Computed values

CdC2O4·3H2O in P-1, #2 was studied in r2SCAN+rVV10, where its elastic constant C45 equals -2.1 GPa, its elastic constant C46 equals 1.4 GPa and its elastic constant C56 equals -7.2 GPa.
Within r2SCAN+D3(BJ)-ATM, Ca4ClF3At4 in I-42m is found to have an ε(0) of 13.7.
CsGd2CuSeS3 in Cmcm was studied in r2SCAN+rVV10 shifted to the HSE06 gap, where its RI (long-wavelength limit) equals 2.43, its high-frequency dielectric constant ε_∞ equals 5.91, its refractive index at 589 nm equals 2.61, its optical anisotropy Δn in the long-wavelength limit equals 0.116, its birefringence (λ = 589 nm) equals 0.163 and its threshold energy for direct absorption of 1 per micrometer equals 2.84 eV.
PdRh2Y3 in P4/mmm, #123 was studied in r²SCAN, where its interband imaginary permittivity ε″ at 0.5 eV equals 73, its interband imaginary permittivity ε″ at 0.75 eV equals 39, its interband imaginary permittivity ε″ at 1 eV equals 26, its interband imaginary permittivity ε″ at 1.25 eV equals 18, its interband imaginary permittivity ε″ at 1.5 eV equals 14 and its interband imaginary permittivity ε″ at 2 eV equals 9.0.
Within r²SCAN, a nearest-neighbor Al_{Ga}–S_{O} pair in monoclinic gallium oxide is found to have a pair binding energy for Al_{Ga}^0 + S_{O}^2+ → (Al_{Ga}–S_{O})^2+ (energy cost of separating the pair) of -0.12 eV and a pair binding energy for Al_{Ga}^0 + S_{O}^0 → (Al_{Ga}–S_{O})^0 (energy cost of separating the pair) of -0.20 eV.
The (11-20) surface of Ni3AuInBi in P3m1 (4.4 Å film) was studied in r²SCAN, where its WF equals 4.36 eV.
Within r2SCAN+U, La2MnO6Zn in P2_1/c, #14 (at T = 600 K) is found to have a median mean free path of heat carriers of 11 nm, a v_median of heat-carrying phonons of 2.8 km/s and a median τ_ph (heat carriers) of 3.7 ps.
rhombohedral MoS2(0001) grown on InGaAs2(112) [zincblende (110)] was studied in r2SCAN+rVV10, where its separation work equals 0.25 J/m², its minimum interfacial distance equals 3.30 Å and its interface dipole potential step ΔV equals 0.14 eV.
TiAuCl6 in P-1 was studied in rVV10, where its D(E) averaged from about 0.2 eV below to about 0.2 eV above E_F equals 0.394 states/eV per atom, its spin polarisation near the Fermi level equals 13.28 %, its Voigt–Reuss–Hill shear modulus equals 13.27 GPa, its isotropic Young's modulus in the Voigt–Reuss–Hill (VRH) scheme equals 34.14 GPa, its maximum local spin moment equals 0.278 Bohr magnetons and its isotropic Poisson ratio (VRH) equals 0.287.
Within r2SCAN+rVV10, Ba2O5Sc2 in Ima2, #46 is found to have a calculated VBM–CBM gap of 3.09 eV.
B19′ CuZr martensite was studied in r²SCAN, where its width of the hyperbolic frequency range equals 0.00 eV and its avg. Im ε_inter for λ from 800 to 2500 nm equals 49.
Within r2SCAN+rVV10, NiTe2(0001) grown on Lu2Si2O7(110) (remark: this method failed a lab check: work of separation) is found to have a separation work of 0.440 J/m².
Within GGA-PBEsol, C6Hf4NbV in C2/m, #12 is found to have a lowest optical phonon frequency at Γ (imaginary shown as negative) of 122.1 1/cm.
Within r²SCAN, HfIn4Mg3 in I4/mmm, #139 is found to have a color coordinate L* of 86, a colour parameter a* of 0.00, a b* value of -2 and a CIELAB chroma C* of 2.
Within r²SCAN, Al3NbPtTi in Amm2, #38 (remark: without LO-TO splitting) is found to have a highest Γ-point phonon frequency of 370 1/cm.
Within r2SCAN+rVV10, C26H30Cu2N4O10 in P-1 is found to have a Pugh's ductility index (B/G) of 2.42, a longitudinal sound velocity of 4.11 km/s, a transverse sound velocity of 2.12 km/s, a mean sound speed of 2.38 km/s, a T_D of 338 K and an amorphous limit of the lattice thermal conductivity of 1.1 W/m-K.
Within r2SCAN0, zinc-blende CdS in F-43m is found to have a formation energy per atom of -0.89 eV atom⁻¹. Experiment gives it a formation enthalpy of -147.6 kJ/mol (powder, 298 K, oxide melt drop solution calorimetry).
N3VW2 in Cm, #8 (in the TaW2N3 lattice) was studied in r2SCAN+D3(BJ), where its D(E) averaged from about 0.2 eV below to about 0.2 eV above E_F equals 0.569 states/eV per atom.
Within r2SCAN+U shifted to the HSE06 gap, Co3F12K2Sc in C2/m, #12 is found to have a calculated absorption onset relative to the band gap of 0.57 eV, a threshold energy for direct absorption of 10 per micrometer of 2.83 eV, a direct optical absorption coefficient α at λ = 589 nm of 2.3 per μm and a η_max of an ideal 0.5 μm thick solar cell (direct transitions only) of 16.4 %.
CaFeLaO4 in I4mm, #107 was studied in r2SCAN+U, where its B_0 equals 157 GPa.
Within r2SCAN+rVV10, ordered In0.25Al0.75Sb in P-43m, #215 is found to have a mean Bader effective charge Q_B of In of 0.51 e, a mean Bader effective charge Q_B of Al of 1.80 e and a mean Bader effective charge Q_B of Sb of -1.47 e.
Cr2SbTe6 in P-31m, #162 was studied in GGA-PBEsol, where its D(E) averaged from about 0.2 eV below to about 0.2 eV above E_F equals 0.524 states/eV per atom, its spin polarisation near the Fermi level equals -11.12 %, its maximum local spin moment equals 2.631 Bohr magnetons, its E_MAE (easy axis > 0) equals -0.076 meV/atom, its magnetocrystalline anisotropy constant K (K > 0 for an easy axis) equals -0.456 MJ/m³ and its orbital magnetic moment of the most magnetic element equals 0.019 Bohr magnetons.
Within GGA-PBEsol, lithium aluminum selenide (LiAlSe2) in Cm, #8 is found to have a strong-absorption onset (α = 10 μm⁻¹) of 3.111 eV, a spectral reflectance at 589 nm of 21.00 %, a refractive index at 589 nm of 2.691, an optical constant k at λ = 589 nm of 0.047, a refractive index at 193 nm of 2.179 and an optical constant k at λ = 193 nm of 2.082.
AuHfZr in I4mm, #107 was studied in r²SCAN, where its modulus of rigidity (G) equals 55.5 GPa, its E equals 146 GPa, its Poisson's ratio equals 0.32, its ρ equals 12.5 g/cm^3, its bulk modulus −V(∂P/∂V) equals 133 GPa and its universal anisotropy index (5G_V/G_R + K_V/K_R − 6) equals 0.51.